| Formula | Symmetry | Case | Method | Result | measured |
|---|---|---|---|---|---|
| SrAl2Te4 | I422 | at 600 K | r2SCAN+rVV10 | phonon frequency below which 50% of the heat is carried 41 cm⁻¹; phonon frequency below which 90% of the heat is carried 302 cm⁻¹ | - |
| HfPdNi | I4mm | - | r²SCAN | DOS near E_F (about ±0.2 eV) 0.671 states/eV per atom; mean Fermi velocity ⟨v_F⟩ 3.673 10⁵ m/s | - |
| La5Bi2Sb2 | Cmce | - | r2SCAN+rVV10 | Sb quadrupolar coupling magnitude 68.6 MHz; highest nuclear quadrupole resonance frequency of antimony 18.7 MHz | - |
| C4H8BrNO2 | P2_12_12_1 | - | r2SCAN+rVV10 | atomic volume 9.7 Å³ per atom | volume 9.98 Å³/atom (90 K, diffraction) |